crystal	space group	system	method	remark	result	measured
Rb2Mg5As4	Cmcm	V_Mg, Wyckoff position 4c at (0, 0.01, 0.25), growth conditions giving the defect its lowest formation energy	r²SCAN+rVV10 with HSE06 band edges	-	defect formation energy at mid-gap 1.31 eV	-
Pt4AlSi3	Pm	-	DFT-r2SCAN	-	average QTAIM charge of Pt -1.40 e; average QTAIM charge of Al 2.16 e; average QTAIM charge of Si 1.15 e	-
amorphous As29Ge12S38.9Se20.1	-	-	a learned potential	-	density 3.337 g/cc; atomic number density 34.189 atoms/nm³; mean number of nearest neighbours per atom 2.540	-
Tl2SrO4	Pnma	at 300 K	DFT-r2SCAN	-	lattice thermal conductivity along the a axis within a single 100 nm grain 1.6 W/mK; lattice thermal conductivity along the b axis within a single 100 nm grain 3.2 W/mK; phonon thermal conductivity in the c direction inside one 100 nm grain 1.6 W/mK	-
CoAuO2	R-3m	-	r²SCAN+U	-	phonon free energy F_ph(50 K) 71 meV/atom; phonon free energy F_ph(100 K) 70 meV/atom; phonon free energy F_ph(200 K) 61 meV/atom; phonon free energy F_ph(298 K) 45 meV/atom; phonon free energy F_ph(600 K) -39 meV/atom; phonon free energy F_ph(1000 K) -204 meV/atom	-
NiPdP	P-62m	-	DFT-r2SCAN	-	electron-phonon coupling strength 0.59; partial λ of the lowest three phonon branches relative to λ_tot 30 %; superconducting transition temperature 1.9 K; anisotropic superconducting transition temperature 2.1 K; McMillan T_c 2.3 K; Tc (Allen-Dynes) 2.4 K	-
NaYTl2Cl6	R-3	(11-20) facet, t_film = 11.3 Å	DFT-HSE06	-	computed bandgap 4.8 eV	-
Ba3SrO4	Cmmm	-	r²SCAN+D3(BJ)	-	lowest q = 0 optical phonon frequency ν_opt (minus sign if imaginary) 65.39 cm⁻¹; average high-frequency dielectric constant 3.822; long-wavelength refractive index n_∞ averaged over polarisation directions 1.955	-
Te2SO7	Pmn2_1	C_O, 4b (0.24 0.91 0.87), allowed μ_i giving the lowest defect E_form	r²SCAN+rVV10 with HSE06 band edges	further charges may be stable	defect formation energy at mid-gap 4.12 eV	-
monoclinic HfO2(111)/YCuS2(100) heterostructure	-	-	r²SCAN+rVV10 with HSE06 band edges	-	VBM of the film relative to the substrate -2.52 eV; CBM of the film relative to the substrate 0.50 eV	-
o-HfO2	Pca2_1	Ta_Hf-Mg_Hf associate	DFT-HSE06	the host may rearrange around Mg_Hf–Ta_Hf(+2); a lower state of Mg_Hf–Ta_Hf(+2) may be missing; the host may rearrange around Mg_Hf(+1)	E_bind (positive = bound) for Mg_Hf^{+1} + Ta_Hf^{+1} ⇌ (Mg_Hf-Ta_Hf)^{+2} 0.52 eV	-
AgInGa2Br8	P-3	-	r²SCAN+rVV10	-	electron density-of-states effective mass 0.42 m_e; effective conduction band density of states (300 K) 6.7e+18 cm⁻³; splitting between the lowest and second-lowest conduction bands 0.75 eV; hole effective mass m_p* 3.5 m_e; hole DOS mass m_dh 6.8 m_e; effective valence band density of states (300 K) 4.4e+20 cm⁻³	-
Ba5Mg4Zn	P4/mmm	-	DFT-r2SCAN	-	free-carrier plasma energy without interband screening 3.74 eV; lowest principal unscreened plasma frequency 3.46 eV; lowest-energy plasmon 7.78 eV; localised surface plasmon Q factor (−ε_1/ε_2) for 633 nm light 0.14; α_s (opaque sample) 41 %; light transmittance τ_v of a 10 nm layer 35 %	-
ScNi	Pm-3m	-	DFT-r2SCAN	-	N(E_F) 0.65 per eV per atom	-
B1 AgBr	-	-	r²SCAN0	-	polycrystalline shear modulus G 10.6 GPa; E_iso 29.5 GPa; effective isotropic Poisson ratio 0.387; elastic stiffness constant C11 63.9 GPa; elastic stiffness constant C12 33.4 GPa; elastic stiffness constant C13 33.4 GPa	shear modulus = 8.7 GPa (treated as isotropic solid), Young's modulus = 24.7 GPa, Poisson's ratio = 0.399, C11 = 56 GPa (single crystal, 298 K), C12 = 33 GPa (single crystal, 293 K, ultrasonic)
MgCoCr4O8	F-43m	-	r²SCAN+U and HSE06	-	highest polar LO phonon frequency 728 cm⁻¹	-
SnSi7	R3	+3% isotropic strain within the (0001) plane	DFT-PBEsol	-	strain energy 15.39 meV/atom; average in-plane normal stress (+ tensile, − compressive) 4.000 GPa	-
NP-LaPtSn	-	(101) facet, top layer La, then LaPt	DFT-r2SCAN	-	mean tensile surface stress (τ_11 + τ_22)/2 0.4 N/m	-
GeP	P-3m1	atomically thin sheet, 2 monolayers	DFT (LDA)	-	energy of cleavage 0.5 J m⁻²	-
Ho2CuGe4O12	P-1	T/K = 600	DFT-r2SCAN	-	lattice thermal conductivity along the a axis within a single 100 nm grain 1.8 W/mK; lattice thermal conductivity along the b axis within a single 100 nm grain 1.9 W/mK; phonon thermal conductivity in the c direction inside one 100 nm grain 1.8 W/mK	-
Heusler TiFe2Ga	-	-	DFT-r2SCAN	doubtful	lattice parameter a 5.962 Å; density 7.187 g/cc; mean NN distance 2.582 Å	a = 5.854 Å (diffraction)
CaSnO3/La0.5Y0.5ScO3 on CaSnO3(001)	-	-	a dielectric-dependent hybrid + spin-orbit coupling	this method failed a lab check: barrier for electrons	CBM of the second layer relative to the first layer 2.235 eV	-
Ni2GaAl2	P-3m1	-	DFT-r2SCAN	-	volume per atom 13 Å³ per atom	-
Sr5SnSi2	I4/mcm	-	DFT-r2SCAN	-	DOS at E_F with SOC 0.15 per eV per atom	-